Computed values

ZnF2·2H2O [C2/m, No. 12] | r²SCAN+rVV10 | EFG tensor eigenvalue Vzz for Zn -4.58 ×10²¹ V/m² | η of the EFG at Zn 0.73 | absolute value of the nuclear quadrupole coupling constant of zinc 13.5 MHz | highest pure quadrupole resonance frequency of zinc 3.73 MHz | EFG tensor eigenvalue Vzz for O -15.5 ×10²¹ V/m² | η of the EFG at O 0.53
Ta2Si [P6_3/mmc, No. 194] | DFT (r2SCAN) | net spin moment 0.00 Bohr magnetons per atom
C8H16FeN4Na2O4S2 [P2_1/c, No. 14] | r²SCAN+rVV10 | ratio of bulk modulus to shear modulus 1.83 | compressional wave velocity 4.88 km s⁻¹ | vt 2.75 km s⁻¹ | Debye-averaged speed of sound 3.05 km s⁻¹ | θ_Debye 422 K | theoretical minimum κL 1.2 W/m-K
NbRhGe [F-43m, No. 216], P at the Ge position (PGe) | hybrid DFT (HSE06) (remark: further charges may be stable) | ε(1+/0) − Ev 1.34 eV | Ec − ε(1+/0) 0.00 eV
V3S5 [P1, No. 1] | r²SCAN+U and PBEsol+U (remark: signs depend on the cell's orientation) | piezoelectric polarisation per unit strain, e21 -0.08 C/m2 | piezoelectric polarisation per unit strain, e22 -0.75 C/m2 | piezoelectric polarisation per unit strain, e23 0.23 C/m2 | piezoelectric polarisation per unit strain, e24 0.11 C/m2 | piezoelectric polarisation per unit strain, e25 -0.11 C/m2 | piezoelectric polarisation per unit strain, e26 -0.09 C/m2
Bi2S3 [R-3c, No. 167] | r²SCAN+rVV10 | calculated lowest direct bandgap including spin-orbit interaction 0.71 eV; vs experiment: Bi2S3 (Pnma): smallest direct gap = 1.7 eV (electrodeposited film)
ScCrO3 [Pnma, No. 62] | DFT (r2SCAN) | maximum local magnetic moment 2.32 Bohr magnetons | magnetic polarization J 0.00 T | energy change from FM to the most stable non-FM ordering -22 meV per magnetic atom; vs experiment: ordered moment = 2.7 μB (for Cr, 1.5 K, neutron powder diffraction)
LiGdSe2 [I41/amd] | hybrid DFT (HSE06) | calculated bandgap energy 2.43 eV
V2Mn3Ga [Cmmm, No. 65] | DFT (r2SCAN) | volume-normalized absorption cross section of a small nanosphere in water (400–700 nm) 10 μm²/μm³ | volume-normalized absorption cross section of a small nanosphere in water (700–1350 nm) 5.0 μm²/μm³
Ba4Nb2O9 [P-3c1, No. 165] | G₀W₀@r²SCAN (with r²SCAN's spin-orbit coupling added) | calculated G0W0+SOC direct band gap 5.41 eV | calculated Eg,dir − Eg (G0W0+SOC) 0.00 eV
Mn2TeO6 [Pbcm, No. 57] | r²SCAN+U | total spin magnetic moment with spin-orbit coupling 8.00 μB per formula unit
B2 PdAl | DFT (r2SCAN) | modulus of rigidity 60.1 GPa | tensile modulus 161 GPa | Poisson's ratio 0.34 | ρ 7.80 g/cm³ | K 172 GPa | universal elastic anisotropy (AU) 1.6; vs experiment: density = 7.812 g/cm³ (cubic, phase stable above 1128 K, X-ray)
K2Na2CeO4 [C2/m, No. 12], evaluated at temperature T = 600 K | DFT (r2SCAN) | median MFP of heat-carrying phonons 13 nm | median vg (heat carriers) 2.9 km s⁻¹ | thermal-conductivity-weighted median phonon lifetime 3.9 ps
TlLaCu2F8 [I422] | DFT (r2SCAN) | electron effective mass in the ab plane 14 m0 | electron effective mass along c 5.6 m0
NiIr3Co4 [C222, No. 21] | DFT-LDA | net spin moment 0.64 Bohr magnetons per atom
Ba2AsP [Cm], at 600 K | r²SCAN+rVV10 | lattice thermal conductivity along the a axis 1.6 W/m-K | lattice thermal conductivity κl in the b direction 1.5 W/m-K | lattice part of the thermal conductivity along c 1.0 W/m-K